* ThCuSnSb (P4/nmm): r2SCAN formation energy -0.6 eV per atom
* Li2CAs2 (I4/mmm, no. 139): PET-OMat-S (machine-learned potential) volume 27 Å³ per atom
* ThRh2Pb (Fm-3m, no. 225): PBEsol magnetic moment 0.0 μB per atom
* Zr4O2N3F3 (P1): HSE06 theoretical least direct gap 3.97 eV
* Ba2GaTaO6 (Fm-3m, no. 225): r2SCAN magnetic moment 0.0 μB per atom
* antiperovskite Y3TlC (Pm-3m): r2SCAN magnetic moment 0.0 μB per atom
* Ti5Sn3 (P6_3/mcm, no. 193): r2SCAN formation energy -0.4 eV per atom
* ZrCoSi3 (Cmmm, no. 65): PBE formation energy -0.7 eV per atom
* 3C-silicon carbide (F-43m, no. 216), ε_biax = -0.5% in the (001) plane: PBE+D3(BJ) (remark: doubtful) hole mass (harmonic mean over directions) 0.507 m_e; vs experimental value: unstrained SiC (3C, F-43m): hole mass 0.45 m_e
* zinc silicon nitride (I-42d, no. 122): r²SCAN+rVV10 density 4.96 g/cm³, energy above competing phases 6 meV/atom, cohesive energy 5.04 eV/atom
* tetradymite-type Sb2Te2Se: r²SCAN+D4 magnetic moment 0.0 μB per atom
* wurtzite AlN (P63mc), +3% uniaxial strain along [11-20], other dimensions held: PET-OMAD-S (machine-learned potential) energy relative to the unstrained cell 10.30 meV/atom, uniaxial stress, positive in tension 10.25 GPa
* zinc-blende AlP (F-43m): LDA theoretical smallest direct gap 3.220 eV; vs experimental value: smallest direct gap 3.63 eV (zincblende, at zone centre, extrapolated to 0 K)
* NiCu2Al (F-43m, no. 216): PET-OMat-S (machine-learned potential) formation energy -0.3 eV per atom
* IrO2 (P42/mnm), at 6 GPa: PBEsol volume 10 Å³ per atom; vs experimental value: IrO2 (P42/mnm) at ambient pressure: volume 10.68 Å³/atom (diffraction)
* FeSb2O3F2 (Cmcm): r²SCAN+U formation energy -1.8 eV per atom
* L12 La3In (Pm-3m, no. 221), (211) surface: r2SCAN work function 2.9 eV
* 1000-nm-thick Cd-containing Ga15In21N36 with a background doping of 1 × 10¹⁷ cm⁻³: VASP (PBE+U) solar efficiency 23.9 %
* ScRh2In (Fm-3m, no. 225): PBEsol resistivity at 300 K of a square wire 8 nm wide 53.2 μΩ cm
* GaAlSb2 (R3m): r2SCAN (remark: doubtful: it includes the strain energy of another functional's geometry) formation energy -0.2 eV per atom
* Bi2PoTe2 (R-3m): rev-vdW-DF2 formation energy -0.2 eV per atom
* Pd2AgCd (I4/mmm, no. 139): isotropic Eliashberg theory in PBEsol superconducting temperature by isotropic Eliashberg theory 0.0 K
* Li2SiN2 (I-42d, no. 122): r²SCAN+rVV10 formation energy -1.2 eV per atom
* RbLu2Br7 (P2_1/m, no. 11): PBE theoretical band gap 3.8 eV
* AlSbOF4 (Cc, no. 9): r2SCAN shear modulus 29 GPa, Young's modulus 70 GPa
* LuRhSn (P-62m, no. 189): r2SCAN bulk modulus 122 GPa
* NaLiB12C2 (Pm, no. 6): GW (G0W0 from r²SCAN) theoretical band gap 2.5 eV
* GeSi3 (P-4m2, no. 115): r2SCAN volume 21 Å³ per atom
* Li2CuAl2 (I4_1/amd, no. 141): PBEsol formation energy -0.1 eV per atom
* TiMoN (I41md): MACE-MPA-0 (machine-learned potential) (remark: without LO-TO splitting) highest zone-center phonon 527 cm⁻¹
* rhombohedral ScCuO2, ε_biax = +3% in the (10-10) plane: PET-MAD-S 1.6 (machine-learned potential) energy relative to the unstrained cell 22.59 meV/atom, mean in-plane stress, positive in tension 8.936 GPa
* KTlTe3 (C2/c, no. 15), gap: own, wavelength: 2000, thickness: 500: r²SCAN+rVV10 with independent particles and r²SCAN+rVV10's gap, at 2000 nm refractive index at 2000 nm, if that lies below the direct gap 4.20, birefringence at 2000 nm, if that lies below the direct gap 2.058